Calculated properties

Q: What does DFT (r2SCAN) give for La2Ir5Ge3 (Ibam)?
A: The mean Bader charge (La) is 1.65 e, the mean Bader charge (Ir) is -0.86 e and the mean Bader charge (Ge) is 0.33 e.

Q: What does r²SCAN+rVV10 give for a bcc Li (111)/hexagonal TaS2 (0001) junction?
A: The work of separation is 2.30 J/m², the shortest distance across is 2.18 Å and the contact potential is -3.20 eV.

Q: What does HSE12 give for a S_i^× center in BaS (R-3m) (32-atom supercell at +0.8% (111) epitaxial strain)?
A: The calculated widest gap near the Fermi level is 3.132 eV and the calculated gap between filled and empty levels is 3.132 eV.
When undoped BaS (NaCl type, Fm-3m) is measured, the band gap is 3.81 eV (single crystal, 2 K, indirect, X conduction band to Γ valence band).

Q: What does WC give for SrCaAuSb (F-43m)?
A: The calculated band gap is 0.4 eV.

Q: What does the RPA on formation and cohesion (on r²SCAN's orbitals) give for LiIr2Si (Fm-3m)?
A: The cohesive energy by the RPA is 5.76 eV per atom and the formation energy by the RPA is -0.66 eV per atom.

Task: estimate the DFT (r2SCAN) result for PrRh2Ge2 (I4/mmm).
Answer: states at the Fermi level per eV per atom of its element (Pr 5d) 0.83, states at the Fermi level per eV per atom of its element (Rh 4d) 0.56, states at the Fermi level per eV per atom of its element (Ge 4s) 0.027 and states at the Fermi level per eV per atom of its element (Ge 4p) 0.29

Q: What does DFT (r2SCAN) give for BaY(BO3)2 (R-3)?
A: The bulk modulus is 77 GPa.

Q: What does r²SCAN+U give for Tl2WO6 (P2/c)?
A: The net magnetic moment is 0.0 μB per atom.

Task: estimate the DFT (r2SCAN) result for CaUSbO2 (I4mm).
Answer: states at the Fermi level 0.30 per eV per atom

Q: What does r²SCAN with HSE06 band edges give for a N_Se center in ordered BeTe0.6Se0.4 (I-4m2) (optimal growth conditions for forming the defect)?
A: The formation energy with Fermi level in mid gap is 1.39 eV.

Task: estimate the r²SCAN+rVV10 result for non-crystalline Ba0.39Al0.33Si0.18B0.1O0.787N0.405 (remark: a learned potential made the glass).
Answer: electronic dielectric constant 3.37 and static dielectric constant 12.6

Q: What does DFT (r2SCAN) give for La8FeSn2 (C2/m)?
A: The volume is 31 Å³ per atom.

Q: What does r²SCAN+U give for ZnCoO(PO4) (P-1)?
A: The elastic constant (C44) is 66.7 GPa, the elastic constant (C55) is 66.2 GPa, the elastic constant (C66) is 53.8 GPa, the elastic constant (C14) is 11.6 GPa, the elastic constant (C15) is -12.1 GPa and the elastic constant (C16) is -23.0 GPa.

Q: What does DFT (r2SCAN) give for Cu2MgTiS4 (I-42m)?
A: The mean electron effective mass is 1.00 electron masses.

Task: estimate the r²SCAN+SOC result for PtAs (P63/mmc).
Answer: volume 18 Å³ per atom

Task: estimate the HSE06 + spin-orbit coupling result for SrYCuTeS2 (Cmcm).
Answer: undoped Seebeck coefficient with scattering by density of states (900 K) -59 μV/K

Task: estimate the hybrid DFT (HSE06) result for a Sb_Sn center in Sn2O(SO4) (P-42_1c) (reduced coordinates (0.01, 0.16, 0.13), position 8e).
Answer: transition level above valence band (+1/-1) 3.13 eV and transition level below conduction band (+1/-1) 1.46 eV

Q: What does hybrid DFT (HSE06) give for an In_Sn center in La4Ag3Sn (I4/mmm) (1 of 4 replaced)?
A: The substitution energy is 0.6 eV.

Q: What does AM05 give for InIrLi2 (I4/mmm)?
A: The formation energy is -0.1 eV per atom.

Task: estimate the r²SCAN+rVV10 result for ordered In0.5Al0.5Sb (P-4m2) (remark: without LO-TO splitting).
Answer: highest zone-center phonon frequency 314 cm⁻¹

Q: What does DFT (r2SCAN) give for K3Bi2(PO4)3 (C2/c)?
A: The elastic constant (C11) is 99.1 GPa, the elastic constant (C12) is 29.7 GPa, the elastic constant (C13) is 40.9 GPa, the elastic constant (C22) is 115 GPa, the elastic constant (C23) is 26.3 GPa and the elastic constant (C33) is 112 GPa.

Q: What does r²SCAN with HSE06 band edges give for a Ga_Ge center in Ga2GeO5 (Cmcm)?
A: The transition level above valence band (+2/+1) is 0.81 eV, the transition level below conduction band (+2/+1) is 3.74 eV, the transition level above valence band (0/-1) is 1.37 eV and the transition level below conduction band (0/-1) is 3.18 eV.

Q: What does hybrid DFT (HSE06) give for a W_i center in 4H-SiC?
A: The transition level below conduction band (+1/0) is 1.22 eV.

Q: What does r²SCAN+rVV10 give for BaSrCu2Sb2 (P-3m1)?
A: The field gradient Vzz (Sb) is -7.80 ×10²¹ V/m², the field gradient's asymmetry (Sb) is 0.00, the quadrupole coupling size (Sb) is 102 MHz and the highest NQR line (Sb) is 30.7 MHz.

Task: estimate the r²SCAN+rVV10 result for Y6MoSb2 (P-62m).
Answer: states at the Fermi level per eV per atom of its element (Y 4d) 0.58, states at the Fermi level per eV per atom of its element (Mo 4d) 0.27, states at the Fermi level per eV per atom of its element (Sb 5s) 0.011 and states at the Fermi level per eV per atom of its element (Sb 5p) 0.083

Task: estimate the DFT (r2SCAN) result for ordered Na0.25Li0.75Br (Pm-3m).
Answer: volume 22 Å³ per atom

Task: estimate the r²SCAN with HSE06 band edges result for a Zn_i center in α-BaZn2As2 (Pnma) (optimal growth conditions for forming the defect) (remark: further charges may be stable).
Answer: formation energy with Fermi level at valence band top (charge +2) 1.21 eV and formation energy with Fermi level at valence band top (charge +1) 1.68 eV

Task: estimate the hybrid DFT (HSE06) result for Rb2MgHgF6 (Fm-3m).
Answer: calculated smallest direct gap 5.071 eV

Q: What does r²SCAN+U+rVV10 give for Ti2O3(NO3)2 (C2/m)?
A: The calculated band gap is 3.0 eV.

Q: What does MS2 give for a sheet of orthorhombic GeS (Pnma) (1 layer)?
A: The surface ionization energy is 5.3 eV.
As measured, GeS (orthorhombic (GeS-type, Pnma)) has a surface ionisation energy of 5.7 eV (photoemission).

Task: estimate the PET-OMat-S (machine-learned potential) result for Ca3CdO (Pm-3m).
Answer: shear modulus (Hill average) 23.47 GPa, Young's modulus (Hill average) 59.92 GPa, elastic constant C11 60.16 GPa, elastic constant C12 36.95 GPa, elastic constant C44 37.49 GPa and Poisson's ratio (Hill average) 0.277

Task: estimate the hybrid DFT (HSE06) result for BaAg2GeTe3Se (P1).
Answer: calculated least direct gap 0.21 eV, calculated band gap with spin-orbit coupling 0.26 eV and calculated least direct gap with spin-orbit coupling 0.26 eV